Computed values

r²SCAN run on TaWMo4Al2(11-20) slab (R-3m, No. 166), thickness t = 11.1 Å finished: calculated bandgap = 0.0 eV
r²SCAN run on La4Zn3O9 (Pnma) finished: volume = 14 Å³ per atom
r²SCAN run on rutile tantalum dioxide (P42/mnm, No. 136) finished: volume = 12 Å³ per atom [observed: TaO2 (I41/a): volume = 11.31 Å³/atom (diffraction)]
r²SCAN run on Pt4In (P4/mmm, No. 123) finished: shear modulus μ = 63 GPa, E-modulus = 173 GPa
r2SCAN+rVV10 run on Bi3Te (Pmm2, No. 25) finished: DOS at the Fermi level (SOC included) = 0.57 per eV per atom
r²SCAN run on NaEr(SO4)2 (P21/m, No. 11) finished: vibrational free energy at 50 K = 90 meV atom⁻¹, vibrational free energy at 100 K = 88 meV atom⁻¹, vibrational free energy at 200 K = 78 meV atom⁻¹, vibrational free energy at 298 K = 62 meV atom⁻¹, vibrational free energy at 600 K = -20 meV atom⁻¹, vibrational free energy at 1000 K = -180 meV atom⁻¹
r²SCAN run on khatyrkite (copper dialuminide) finished: vibrational free energy at 50 K = 39 meV atom⁻¹, vibrational free energy at 100 K = 37 meV atom⁻¹, vibrational free energy at 200 K = 23 meV atom⁻¹, vibrational free energy at 298 K = 0.0 meV atom⁻¹, vibrational free energy at 600 K = -114 meV atom⁻¹, vibrational free energy at 1000 K = -324 meV atom⁻¹
r2SCAN+rVV10 run on Cu2MgSiTe3S (Cm), at 300 K finished: phonon thermal conductivity in the a direction inside one 100 nm grain = 2.7 W/(m·K), b-axis lattice thermal conductivity of a single 100 nm grain = 2.2 W/(m·K), intragranular κ_lat along the c axis (grain size 100 nm) = 2.2 W/(m·K)
r²SCAN run on bismuth tungstate(111) slab (Pca21, No. 29) finished: γ_surf = 0.7 J/m2
r²SCAN run on Sr2IrAuAl4 (Amm2, No. 38) finished: abs. cross section per particle volume (small sphere in water, 400–700 nm) = 24 μm²/μm³, abs. cross section per particle volume (small sphere in water, 700–1350 nm) = 6.8 μm²/μm³
r²SCAN run on ZrGe2O6 (P-31m, No. 162), at a temperature of 300 K finished: ω at 50% κ_ph accumulation (100 nm grains) = 128 cm-1, ω at 90% κ_ph accumulation (100 nm grains) = 350 cm-1
r²SCAN run on Mg4AuSn (R-3m, No. 166), magnesium-site zinc (Zn_Mg) (10-fold site), sublattice concentration 1/16 finished: substitutional energy = 0.5 eV
r²SCAN run on Ca3HfRh4 (P4/mmm) finished: ε_2^inter(0.5 eV) = 94, ε_2^inter(0.75 eV) = 52, ε_2^inter(1 eV) = 33, ε_2^inter(1.25 eV) = 18, ε_2^inter(1.5 eV) = 14, ε_2^inter(2 eV) = 9.3
MACE-MPA-0 (machine-learned potential) run on Sc2RePt3Si4 (P-4m2, No. 115) finished: lowest optical phonon frequency at Γ (imaginary shown as negative) = 44.14 cm-1
r2SCAN+rVV10 run on glassy Ge25Sb20Si7Te48 (remark: a learned potential made the glass) finished: specific heat capacity in the harmonic approximation at 500 K = 0.233 kJ/(kg K), specific heat capacity in the harmonic approximation at 600 K = 0.234 kJ/(kg K)
r²SCAN run on RhPd5Au6 (Immm, No. 71) finished: main component V_zz of the EFG tensor at Rh = -2.08 ×10²¹ V/m², Rh-site field-gradient asymmetry parameter = 0.87
r²SCAN run on YCoGeH (P4/nmm, No. 129) (remark: The state that began with all its spins parallel has lost its moments, and lies 8.0 meV per spin above this order in r2SCAN, which is far less than parallel spins do in the model. So its spins don't follow the model, and none of these values can be relied on) finished: bandwidth of the spin-wave dispersion = 230 meV
HSE run on InAl4PAs4 (Imm2, No. 44), aluminum-site silicon (Si_Al) (site 2 of 4), sublattice concentration 1/20 finished: calculated largest gap near E_F = 1.814 eV, calculated electronic gap between occupied and empty levels = 0.000 eV
MACE-MPA-0 (machine-learned potential) run on Na2MgSiS4 (I-42m) finished: lowest optical phonon frequency at Γ (imaginary shown as negative) = 54.64 cm-1
r2SCAN+D3(BJ) run on ordered SnS1.2Se0.8 (C2/m, No. 12), nanosheet, N = 2 layers finished: cleavage energy E_cl = 0.3 J/m2
r²SCAN run on Ba2PbTiO6 (Pmc21, No. 26) finished: volume = 15 Å³ per atom
HSE06+D3 run on Mn5S8 (F-43m, No. 216) (remark: the magnetic order is undecided) finished: net spin moment = 1.5 μB per atom
r²SCAN run on Mg2BN2Br(110) slab (C2/c, No. 15) finished: γ_surf = 0.7 J/m2
r2SCAN+rVV10 run on La6SiSe3S2 (C2/m) finished: reflectance at 450 nm = 22 %, reflectance at 550 nm = 22 %, reflectance at 633 nm = 26 %, reflectance at 650 nm = 28 %